Computed values

Fm-3m Li2Te(110) on top of P-4m2 CdZnTe2(100) [zincblende (110)] | r2SCAN+rVV10 | interfacial work of separation 0.780 J m⁻² | minimum atom–atom distance between film and substrate 2.78 Å | potential step due to the interface dipole -0.539 eV
rhombohedral ordered In0.625Al0.375Sb (R3m, #160) | optB88-vdW (remark: doubtful: it includes the strain energy of another functional's geometry) | formation energy -0.15 eV/atom
NiPd3Ga4 (R3) | r2SCAN meta-GGA | Pd NQCC (absolute value) 15.1 MHz | Pd NQR frequency ν_NQR (highest line) 4.19 MHz
monoclinic Cd1 Cu1 Ga1 S3 (Cm, #8), T/K = 300 | r2SCAN meta-GGA | κL 6.2 W m⁻¹ K⁻¹ | isotopically pure κph 6.3 W m⁻¹ K⁻¹ | κph with boundary scattering for 100 nm grains 2.9 W m⁻¹ K⁻¹ | thermal diffusivity α (lattice only) 3.4 mm²/s | CV 1.83 MJ/(m³ K) | heat-capacity-weighted anharmonic phonon linewidth as a percentage of frequency 2.4
Ba2GaSbO6 (Fm-3m), at 600 K | r2SCAN meta-GGA | frequency ω at which the normalized cumulative κL of 100 nm grains reaches 50% 96 1/cm | frequency ω at which the normalized cumulative κL of 100 nm grains reaches 90% 391 1/cm
tetragonal Cu4 Zn1 Zr5 (P4/mmm, #123) | r2SCAN meta-GGA | lightness (L*) 77 | CIELAB a* (+ red, − green) 0.00 | CIE 1976 b* coordinate 8 | chroma (C*ab) 8
rhombohedral Ge1 O56 Pt15 Sc16 (R-3m, #166) | r2SCAN meta-GGA | formation energy -2.19 eV/atom
rocksalt tantalum carbide | BEEF-vdW | volume per atom 11.2 Å³ per atom; vs experiment: volume = 11.04 Å³/atom (diffraction)
B2 HfRu | HSE06 hybrid DFT | volume per atom 16.8 Å³ per atom; vs experiment: volume = 16.77 Å³/atom (diffraction)
monoclinic CaWO4·2H2O (C2/c, #15) | r2SCAN+rVV10 | average Ca Bader charge 1.67 e | average W Bader charge 2.93 e | average O Bader charge -1.19 e | average H Bader charge 0.64 e
triclinic C16H10Br12 (P-1, #2) | r2SCAN+rVV10 shifted to the HSE06 gap | n (λ = 589 nm, E at 32° to b) 1.88 | refractive index at 589 nm for light polarized at 30° to a 1.95 | n (λ = 589 nm, E at 17° to c) 2.16
cubic Rh2Cm2O7 (Fd-3m, #227) | r2SCAN meta-GGA | Rh magnetic moment -0.47 μB | Cm local moment mCm 6.20 μB
tetragonal Ba2MgSi2O7 (barium magnesium disilicate) (P-421m, #113), (100) surface, terminated by O over Ba | r2SCAN meta-GGA | outward shift δz of outer O atoms with respect to mid-slab 0.03 Å
PbSnS2 (Amm2), -1% biaxial strain in the (001) plane | r2SCAN+rVV10 | electron band mass 0.21 m_0
monoclinic C1 Nb1 V1 (P21/m, #11) | HSE06 hybrid DFT | volume per atom 12.3 Å³ per atom
tetragonal Cu2 Pd9 Pt1 (P4/mmm, #123) | r2SCAN meta-GGA | modulus of rigidity 54.5 GPa | Young's modulus E 149 GPa | Poisson's ratio (μ) 0.37 | theoretical density 12.3 g/cm^3 | B 185 GPa | universal anisotropy index A^U 1.4